L12 Pd$_3$Ti, uniaxially strained by -3% along [111] by MEAM (force field) => wavenumber of the lowest-lying optical phonon at the Brillouin zone centre (negative if imaginary) 130.9 cm-1
K3Lu(PO4)2 in P21/m by r2SCAN => atomic volume 14 A^3/atom; vs experiment: K3Lu(PO4)2 (P-3): volume 14.68 Å³/atom (diffraction)
Si5CGe4 in I-4m2, +1.2% shear strain between [110] and [001] by HSE03 => calculated band gap E$_g$ 0.0 eV
zinc phosphorus trisulfide in C2/m by r2SCANh => E$_f$ -0.6 eV/atom
CrVB$_4$ in Pmma by PBEsol => E$_f$ -0.6 eV/atom
LiSi$_2$N$_3$ in Cmc2$_1$ by r2SCAN => E$_{nonpolar}$ − E$_{polar}$ 287 meV atom⁻¹
Zn$_3$Mg$_5$ in C2/m by r2SCAN => intraband plasma frequency 6.28 eV, root-mean-square Fermi velocity 9.11 ×10⁵ m/s, figure of merit ρ$_{0λ}$ 12.0 ×10⁻¹⁶ Ω m², ω$_p$,min 5.97 eV, maximum plasma frequency 6.79 eV, product of bulk resistivity and mean free path (ρ$_{0λ}$) along the optimal axis 10.6 ×10⁻¹⁶ Ω m²
ZrSiGe2 in Pmm2 by SCAN => calculated band gap E$_g$ 0.0 eV
Cu$_2$LaSrP$_2$ in P-3m1 by HSE06 (remark: doubtful: it includes the strain energy of another functional's geometry) => E$_f$ -1.0 eV/atom
antifluorite potassium oxide, temperature: 300 by Boltzmann equation in the hybrid HSE06 => orientationally averaged κ$_{ph}$ at T = 300 K from the BTE with HSE06 force constants 3.70 W/(m·K), smallest principal value of the HSE06 BTE lattice thermal conductivity tensor at 300 K 3.70 W/(m·K), κ$_L$ anisotropy (max/min) at 300 K from the HSE06 phonon BTE 1.00, phonon ⟨Γ/ω⟩ at 300 K (HSE06, BTE) 7.80 %, relative coherence contribution to the lattice thermal conductivity at 300 K (BTE, HSE06) 8.00 %
Ni$_5$Co$_2$Fe$_2$ in C2/m by r2SCAN => N(E$_F$) 0.76 per eV per atom
Cu$_{12}$Pt$_3$Ni in P4/mmm by r2SCAN => mean Bader charge on nickel atoms -0.06 e, mean Bader charge on platinum atoms -0.69 e, mean Bader charge on copper atoms 0.18 e